Calculated properties

## hcp Zn (P6₃/mmc, no. 194), biaxially strained by -2.4% in the (0001) plane
PBEsol+D3(BJ) results
bulk resistivity × MFP, c direction: 6.662 10⁻¹⁶ Ω m²
mean in-plane stress (negative in compression): -7.153 GPa

## Pt₃S₂Se₄ (C2/m, no. 12), sheet, 2-layer slab
r2SCAN+D3(BJ)-ATM results
cleavage energy: 0.3 J m⁻²

## alpha-CsPbI3 (Pm-3m)
GW (G0W0@PBE) results
calculated bandgap: 2.2 eV

## K2AuSb (Cmcm)
r2SCAN, of the electrons alone, at long wavelengths results
birefringence Δn: 0.736
index of refraction (n): 2.640

## Si2GeN4 (P21/m), O substituting for N (site 2 of 4), 1 in 16
r2SCAN results
remark: doubtful: it includes the strain energy of another functional's geometry
substitution energy E_sub: 0.0 eV

## Ga₃InSb₄ (P-43m, no. 215)
PBEsol results
B0: 49 GPa

## Fe₂NaO₂N (P2₁, no. 4)
HSE06 results
formation energy: -1.2 eV per atom

## Pb₃Rh₂(10-10) surface (P-3m1, no. 164)
r2SCAN+rVV10 results
electron work function: 4.0 eV

## Mn₄B₃C (Pm, no. 6)
r2SCAN results
highest magnetic moment on any atom: 2.32 Bohr magnetons
magnetic polarization J: 1.55 T
unsigned degree of spin polarisation at EF: 38 %
lowest energy among non-FM spin configurations, referenced to FM: 66 meV per magnetic atom

## Be₂CaN₂ (I4/mcm, no. 140)
r2SCAN+rVV10 results
average volume per atom: 11 Å³ per atom

## RhSr₂H₂ (I4/mmm, no. 139)
PBEsol results
total magnetic moment per atom: 0.0 μB/atom

## CsAuO (Cmcm)
r2SCAN+rVV10 results
ρ: 6.58 g cm⁻³
energy relative to competing phases: 56 meV per atom
cohesive energy (E_coh): 3.38 eV per atom
measured: CsAuO (tetragonal, KAgO type, I-4): density = 7.26 g/cm³ (directly measured density)

## alpha-MgH₂, uniaxial [110] strain of +1%
PBEsol results
remark: doubtful
average transverse strain: -0.071 %

## Hg3(BO3)2 (R-3c)
r2SCAN results
calculated EP at the smallest direct gap: 0.00 eV

## VW₂N₃ (P-6m2, no. 187)
RPBE results
formation energy: -0.5 eV per atom

## wurtzite AlP
PBEsol results
electron effective mass m*: 0.32 m_0

## CoNaSeCl (P4/nmm, no. 129), u: 8.1, double counting: following, kelvin: 600
PBEsol+DMFT at 600 K with U = 8.1 eV, paramagnetic results
charge gap of the paramagnetic DMFT solution: 0.0 eV
DMFT mass enhancement: 1.9
DMFT Sommerfeld coefficient per mole of formula units: 16.7 mJ/(mol K²)
largest long-lived local moment along one axis in paramagnetic DMFT: 0.6 Bohr magnetons
largest instantaneous local magnetic moment along one axis from DMFT: 1.68 Bohr magnetons

## CsCl-type AgY
PBEsol results
a-axis lattice constant: 3.581 Å
ρ: 7.116 g cm⁻³
nearest-neighbor distance averaged over all atoms: 3.101 Å
measured: a = 3.61 Å (diffraction)

## PtAg₂Cl₆ (Fm-3m, no. 225)
PBEsol results
electron effective mass m*: 0.48 m_0

## HgCdTe₂ (R3m, no. 160)
PET-OMAD-S (machine-learned potential) results
elastic stiffness c44: 8.73 GPa
polycrystalline Poisson's ratio ν (Hill average): 0.376
vL (polycrystal): 2.778 km s⁻¹
shear sound speed (polycrystalline): 1.239 km s⁻¹
Debye temperature ΘD from the average sound velocity: 127.9 K

## TaNbC2 (P-4m2)
PBEsol results
lowest q = 0 optical phonon frequency ν_opt (minus sign if imaginary): 128.2 1/cm
basal-plane ρe-ph at room temperature: 20.19 uOhm cm
c-axis resistivity due to electron-phonon scattering at room temperature: 21.50 uOhm cm
electron-phonon coupling constant λ: 0.611
electron MFP at room temperature: 5.543 nm

## ScAl2N3 (I-4m2)
PET-OMat-S (machine-learned potential) results
lowest q = 0 optical phonon frequency ν_opt (minus sign if imaginary): 215.4 1/cm

## GaKGe (P6₃/mmc, no. 194)
r2SCAN results
ρ: 3.60 g cm⁻³
cohesive energy (E_coh): 2.81 eV per atom

## Sn₃Ce₂As₅ (R-3m, no. 166)
r2SCAN results
formation energy: -0.7 eV per atom